Calculated properties

AgAl3As2Se2 in P-4m2 was studied in r2SCAN meta-GGA, where its heat capacity C$_{v}$ at 50 K equals 57.6 J/(mol K), its heat capacity C$_{v}$ at 100 K equals 109.6 J/(mol K), its heat capacity C$_{v}$ at 200 K equals 161.6 J/(mol K), its heat capacity C$_{v}$ at 298 K equals 180.0 J/(mol K), its heat capacity C$_{v}$ at 600 K equals 194.4 J/(mol K) and its heat capacity C$_{v}$ at 1000 K equals 197.6 J/(mol K).
Within PBEsol+DMFT, the (110) face of RhPd$_{5}$ in #123 (3.9 Å thick film) is found to have an electronic specific heat coefficient C$_{el}$/T of 39.882 mJ/(mol K²).
RhRu$_{3}$Ni$_{2}$ in #6 was studied in PBEsol+DMFT, where its electronic specific heat coefficient C$_{el}$/T equals 22.362 mJ/(mol K²).
CaYGa$_{2}$ in #123 was studied in r2SCAN meta-GGA, where its E_above_hull equals 84 meV atom⁻¹, its E$_{coh}$ equals 3.54 eV atom⁻¹, its total density of states (TDOS) at E$_{F}$ equals 0.47 per eV per atom, its bare linear specific-heat coefficient γ$_{b}$ equals 4.48 mJ/(mol K²) and its theoretical density equals 4.75 g/cm³.
Within PBEsol+DMFT, BaFeCoP$_{2}$ in #119 is found to have an electronic specific heat coefficient C$_{el}$/T of 5.540 mJ/(mol K²).
Pt$_{2}$CoNiAl$_{4}$ in #99 was studied in PBEsol+DMFT, where its electronic specific heat coefficient C$_{el}$/T equals 9.536 mJ/(mol K²).
V$_{6}$Ge$_{5}$ in #72 was studied in r2SCAN meta-GGA, where its E_above_hull equals 19 meV atom⁻¹, its E$_{coh}$ equals 4.66 eV atom⁻¹, its total density of states (TDOS) at E$_{F}$ equals 0.53 per eV per atom, its bare linear specific-heat coefficient γ$_{b}$ equals 13.9 mJ/(mol K²) and its theoretical density equals 7.05 g/cm³.
Within r2SCAN meta-GGA, NiRh$_{3}$Ge$_{4}$ in #6 is found to have an E_above_hull of 0.0 meV atom⁻¹, an E$_{coh}$ of 5.05 eV atom⁻¹, a total density of states (TDOS) at E$_{F}$ of 0.30 per eV per atom, a bare linear specific-heat coefficient γ$_{b}$ of 5.68 mJ/(mol K²) and a theoretical density of 9.26 g/cm³.
Within r2SCAN meta-GGA, Sr2Bi2O5 in P21/m is found to have a vibrational entropy S$_{vib}$ at T = 50 K of 32.4 J/(mol K), a vibrational entropy S$_{vib}$ at T = 100 K of 90.0 J/(mol K), a vibrational entropy S$_{vib}$ at T = 200 K of 187.2 J/(mol K), a vibrational entropy S$_{vib}$ at T = 298 K of 259.2 J/(mol K), a vibrational entropy S$_{vib}$ at T = 600 K of 402.3 J/(mol K) and a vibrational entropy S$_{vib}$ at T = 1000 K of 513.9 J/(mol K). Experimentally, Sr2Bi2O5 (phase not stated) has a standard entropy of 261.2 J/(mol K) (298.15 K, low-temperature heat capacity).
Within PBEsol+DMFT, NbPSe in #129 (using the UPSe cell parameters) is found to have an electronic specific heat coefficient C$_{el}$/T of 5.589 mJ/(mol K²).
Within r2SCAN meta-GGA, marcasite-type RuAs2 in Pnnm is found to have a V(300 K) of 16.98 Å³/atom, a theoretical density at a temperature of 300 K of 8.18 g/cm³, a static bulk modulus of 160 GPa, a modulus of hydrostatic compression at a temperature of 0 K of 158 GPa, a modulus of hydrostatic compression at a temperature of 300 K of 156 GPa and a C$_{p}$(300 K) of 69.0 J/(mol K). As measured, it has a volume of 16.61 Å³/atom (diffraction) and a density of 8.25 g/cm³ (anduoite (marcasite type)).
Within r2SCAN+rVV10, amorphous Si$_{0.61}$B$_{0.32}$Zn$_{0.07}$O$_{1.77}$ (remark: a learned potential made the glass) is found to have a lattice vibrational entropy at 300 K of 1.76 k_B per atom and a zero-point energy of 110 meV atom⁻¹.
Within r2SCAN meta-GGA, SrIn$_{7}$Sn$_{4}$ in #2 is found to have an E_above_hull of 64 meV atom⁻¹, an E$_{coh}$ of 2.74 eV atom⁻¹, a total density of states (TDOS) at E$_{F}$ of 0.36 per eV per atom, a bare linear specific-heat coefficient γ$_{b}$ of 10.3 mJ/(mol K²), a theoretical density of 6.66 g/cm³ and a spin-orbit-corrected formation energy per atom of -0.110 eV atom⁻¹.
Within r2SCAN meta-GGA, Zr$_{6}$NS in #155 is found to have an E_above_hull of 50 meV atom⁻¹, an E$_{coh}$ of 6.18 eV atom⁻¹, a total density of states (TDOS) at E$_{F}$ of 0.58 per eV per atom, a bare linear specific-heat coefficient γ$_{b}$ of 10.96 mJ/(mol K²) and a theoretical density of 6.14 g/cm³.
Within r2SCAN+rVV10, ordered CdTe$_{0.2}$S$_{0.8}$ in #119 is found to have a V(300 K) of 26.86 Å³/atom, a theoretical density at a temperature of 300 K of 5.06 g/cm³, a static bulk modulus of 58 GPa, a modulus of hydrostatic compression at a temperature of 0 K of 57 GPa, a modulus of hydrostatic compression at a temperature of 300 K of 57 GPa and a C$_{p}$(300 K) of 46.8 J/(mol K).
Within PBEsol+DMFT, TiVSn$_{2}$S$_{8}$ in #164 ((0001)-plane biaxial strain: -2.4%) is found to have an electronic specific heat coefficient C$_{el}$/T of 30.47 mJ/(mol K²).
Within r2SCAN meta-GGA, MgRhP in Pnma is found to have an E_above_hull of 31 meV atom⁻¹, an E$_{coh}$ of 4.31 eV atom⁻¹, a total density of states (TDOS) at E$_{F}$ of 0.38 per eV per atom, a bare linear specific-heat coefficient γ$_{b}$ of 2.67 mJ/(mol K²) and a theoretical density of 5.94 g/cm³.
Within r2SCAN meta-GGA, Sc$_{3}$IrPd$_{2}$ in #123 is found to have an E_above_hull of 13 meV atom⁻¹, an E$_{coh}$ of 5.55 eV atom⁻¹, a total density of states (TDOS) at E$_{F}$ of 0.52 per eV per atom, a bare linear specific-heat coefficient γ$_{b}$ of 7.44 mJ/(mol K²), a theoretical density of 8.59 g/cm³ and a spin-orbit-corrected formation energy per atom of -0.975 eV atom⁻¹.
CoSO4·H2O in C2/c was studied in r2SCAN+U, where its vibrational entropy S$_{vib}$ at T = 50 K equals 9.0 J/(mol K), its vibrational entropy S$_{vib}$ at T = 100 K equals 33.3 J/(mol K), its vibrational entropy S$_{vib}$ at T = 200 K equals 86.4 J/(mol K), its vibrational entropy S$_{vib}$ at T = 298 K equals 131.4 J/(mol K), its vibrational entropy S$_{vib}$ at T = 600 K equals 237.6 J/(mol K) and its vibrational entropy S$_{vib}$ at T = 1000 K equals 332.1 J/(mol K).
MgRh$_{3}$In$_{2}$ in #65 was studied in r2SCAN meta-GGA, where its E_above_hull equals 20 meV atom⁻¹, its E$_{coh}$ equals 4.39 eV atom⁻¹, its total density of states (TDOS) at E$_{F}$ equals 0.25 per eV per atom, its bare linear specific-heat coefficient γ$_{b}$ equals 3.54 mJ/(mol K²) and its theoretical density equals 9.81 g/cm³.
Co$_{2}$TeO$_{3}$ in #15 was studied in r2SCAN+U, where its heat capacity C$_{v}$ at 50 K equals 28.8 J/(mol K), its heat capacity C$_{v}$ at 100 K equals 61.8 J/(mol K), its heat capacity C$_{v}$ at 200 K equals 103.2 J/(mol K), its heat capacity C$_{v}$ at 298 K equals 123.0 J/(mol K), its heat capacity C$_{v}$ at 600 K equals 141.6 J/(mol K) and its heat capacity C$_{v}$ at 1000 K equals 146.4 J/(mol K).
Within r2SCAN+rVV10, Rb$_{2}$SnAs$_{2}$ in #72 is found to have a vibrational entropy S$_{vib}$ at T = 50 K of 51.5 J/(mol K), a vibrational entropy S$_{vib}$ at T = 100 K of 111.0 J/(mol K), a vibrational entropy S$_{vib}$ at T = 200 K of 187.5 J/(mol K), a vibrational entropy S$_{vib}$ at T = 298 K of 235.5 J/(mol K), a vibrational entropy S$_{vib}$ at T = 600 K of 321.0 J/(mol K) and a vibrational entropy S$_{vib}$ at T = 1000 K of 384.5 J/(mol K).
Ba$_{2}$Pt$_{2}$Al in #15 was studied in r2SCAN meta-GGA, where its E_above_hull equals 51 meV atom⁻¹, its E$_{coh}$ equals 4.66 eV atom⁻¹, its total density of states (TDOS) at E$_{F}$ equals 0.25 per eV per atom, its bare linear specific-heat coefficient γ$_{b}$ equals 2.90 mJ/(mol K²), its theoretical density equals 8.77 g/cm³ and its spin-orbit-corrected formation energy per atom equals -0.827 eV atom⁻¹.
Cu$_{5}$Se$_{3}$ in #136 was studied in PET-MAD, harmonic, on a structure that the potential relaxed and DFT didn't, where its MLIP ratio of the top to the bottom of the first phonon gap (1 if gapless) equals 1, its zero-point energy from a machine-learned potential equals 24.4 meV atom⁻¹ and its vibrational contribution to the entropy at T = 298 K (ML potential) equals 313.6 J/(mol K).